According to revPBE+D3, zinc blende aluminum phosphide (F-43m, cubic) (+1% biaxial strain in the (001) plane) has a cell volume per atom of 20.6 Å^3/atom.

At the SevenNet-0 (machine-learned potential) level, TiNi2Pt (Fm-3m) shows a cell volume per atom of 13.1 Å^3/atom.

In experiments on Pt (Fm-3m), the volume is 15.08 Å³/atom (diffraction). At the DFT (LDA) level, platinum (Fm-3m, cubic) shows a cell volume per atom of 14.8 Å^3/atom.

In experiments on unstrained C (Fd-3m), the volume is 5.67 Å³/atom (283 K, diffraction). At the DFT-PBEsol level, carbon (Fd-3m, cubic) (-1% biaxial strain in the (001) plane) shows a cell volume per atom of 5.5 Å^3/atom.

As measured, CdCO3 (R-3c) at ambient pressure has a volume of 11.39 Å³/atom (diffraction). At the DFT (LDA) level, calcite-type cadmium carbonate (at 6 GPa) shows a cell volume per atom of 10.4 Å^3/atom.

When CsSmZnTe3 (Cmcm) is measured, the volume is 36.31 Å³/atom (153 K, diffraction). At the DFT-PBE level, CsSmZnTe3 (Cmcm) shows a cell volume per atom of 38.6 Å^3/atom.

According to DFT-r2SCAN, KAgMg2F6 (I-42m, tetragonal) has a cell volume per atom of 12.2 Å^3/atom.

At the DFT-PBE level, TiAgRu2 (I-4m2, tetragonal) shows a cell volume per atom of 15.0 Å^3/atom.

At the DFT-PBEsol level, Mg4Ag4Bi3Sb (P-43m, cubic) shows a cell volume per atom of 23.9 Å^3/atom.

At the DFT-r2SCAN level, Ta2MoB4 (Immm, orthorhombic) shows a cell volume per atom of 10.1 Å^3/atom.

At the DFT-r2SCAN level, ordered KNa0.5Li0.5SO4 (P3, trigonal) shows a cell volume per atom of 12.9 Å^3/atom.

According to r2SCAN+rVV10, Cs2B4O7 (Fdd2) has a cell volume per atom of 15.0 Å^3/atom.

At the r2SCAN+D4 level, Li3(OH)2I (Pmmn, orthorhombic) shows a cell volume per atom of 14.5 Å^3/atom.

According to r2SCAN+U, Cu4UO5 (I4/m, tetragonal) has a cell volume per atom of 10.9 Å^3/atom.

In the lab, V2Ga5 (P4/mbm) shows a volume of 15.47 Å³/atom (diffraction). According to DFT-r2SCAN, V2Ga5 (P4/mbm, tetragonal) has a cell volume per atom of 15.4 Å^3/atom.

According to SevenNet-0+D3(BJ) (machine-learned potential), In2SeS (R3m) has a cell volume per atom of 28.2 Å^3/atom.

Measurements on ErB2C2 (P4/mbm) find a volume of 9.97 Å³/atom (diffraction). At the DFT-PBE level, ErB2C2 (P4/mbm, tetragonal) shows a cell volume per atom of 10.0 Å^3/atom.

At the DFT-r2SCAN level, GdCo2B6 (Immm, orthorhombic) shows a cell volume per atom of 8.8 Å^3/atom.

According to DFT-r2SCAN, Li3Tl2F7 (R3m) has a cell volume per atom of 13.7 Å^3/atom.

According to r2SCAN+rVV10, LaAgO2 (R-3m) has a cell volume per atom of 19.2 Å^3/atom.

According to PET-MAD-S 1.6+D3(BJ) (machine-learned potential), In3P2As (Imm2, orthorhombic) has a cell volume per atom of 26.2 Å^3/atom.

At the Stillinger-Weber (force field) level, Cd2HgS3 (P3m1) shows a cell volume per atom of 24.9 Å^3/atom.

Experimentally, PbF2 (Pnma) has a volume of 16.01 Å³/atom (diffraction). At the DFT-r2SCAN level, alpha-lead fluoride (Pnma, orthorhombic) shows a cell volume per atom of 16.0 Å^3/atom.

As measured, unstrained InP (F-43m) has a volume of 25.41 Å³/atom (diffraction). At the Vashishta (force field) level, zinc blende indium phosphide (+1.5% biaxial strain in the (111) plane) shows a cell volume per atom of 25.7 Å^3/atom.

According to DFT-r2SCAN, Th2Al (I4/mcm, tetragonal) has a cell volume per atom of 28.2 Å^3/atom.

When Ti2N (P42/mnm) is measured, the volume is 12.37 Å³/atom (diffraction). According to CHGNet 0.3.0 (machine-learned potential), epsilon-dititanium nitride (P42/mnm, tetragonal) has a cell volume per atom of 12.3 Å^3/atom.

At the DFT-PBEsol level, ordered Sc0.6In0.4N (R-3m, rhombohedral) (+1.5% biaxial strain in the (0001) plane) shows a cell volume per atom of 12.0 Å^3/atom.

As measured, Ag2O (Pn-3m) has a volume of 17.98 Å³/atom (diffraction). According to DFT-HSE06, cubic silver oxide has a cell volume per atom of 18.3 Å^3/atom.

At the r2SCAN+rVV10 level, Ba2BiO3I (R-3, rhombohedral) shows a cell volume per atom of 32.2 Å^3/atom.

According to Stillinger-Weber (force field), ordered Hg0.5Cd0.5Se (R3m, rhombohedral) has a cell volume per atom of 27.9 Å^3/atom.

At the SevenNet-0 (machine-learned potential) level, ScAl2N3 (I-4m2, tetragonal) (-1.5% uniaxial strain along [110]) shows a cell volume per atom of 11.8 Å^3/atom.

At the DFT-r2SCAN level, beryllium diphosphide (I41/amd, tetragonal) shows a cell volume per atom of 15.7 Å^3/atom.